Computed values

Ba2MgReO6 [Fm-3m] | r2SCAN meta-GGA (remark: has imaginary modes) | softest phonon mode frequency (negative if unstable) -384 cm^-1
Pd12Cu3In [P4/mmm] | r2SCAN meta-GGA | worst-axis ρ_0λ 9.64 ×10⁻¹⁶ Ω m²
CaMn2O4 [Pbcm], at 300 K | r2SCAN+U | phonon thermal conductivity along the a axis 5.1 W/m-K | κ_L,b 5.3 W/m-K | κ_L along c 7.6 W/m-K
SmCr2B6 [Immm] | r2SCAN meta-GGA | elastic modulus c44 213 GPa | elastic modulus c55 207 GPa | elastic modulus c66 209 GPa
ZrTiFe2 [P4/mmm] | r2SCAN meta-GGA | interband ε_2 at 3 eV 18 | interband ε_2 at 5 eV 9.7
Mg2Cr3O8 [P-1] | r2SCAN + spin-orbit coupling | μ₀M_spin 0.52 T
K2Ca(CO3)2 [R-3m] | HSE06 hybrid DFT | formation energy -2.08 eV/atom
La2MnRhSi4 [Amm2] | r2SCAN meta-GGA | compression modulus 105 GPa
CaCdO2 [P4/mmm] | DFT (PBEsol) | atomic volume 13.2 Å^3/atom
Cu3MgV4O14 [P1] | r2SCAN meta-GGA | magnetisation μ_0M 0.040 T
ZrSn2S2Se4 [P-3m1] | optB88-vdW | lowest Γ-point phonon frequency excluding acoustic modes (imaginary reported as negative) 17.80 cm^-1
SnSi8C [R3m] | BEEF-vdW | atomic volume 19.8 Å^3/atom
Pd2O2F3 [C2/c] | r2SCAN meta-GGA | normalized volume derivative of the magnetic moment, (V/M)(dM/dV) 0.23 | bulk modulus 116 GPa
PbS2 [I4/mcm] | HSE06 hybrid DFT | net magnetization 0.00 μB per atom
CeAuCd [P-62m] | r2SCAN meta-GGA | atomic volume 24.6 Å^3/atom; vs expt.: volume 24.18 Å³/atom (diffraction)
Y4Hf3Zr3O18 [Cm], at p = 7.5 GPa | r2SCAN meta-GGA | calculated direct band gap 3.438 eV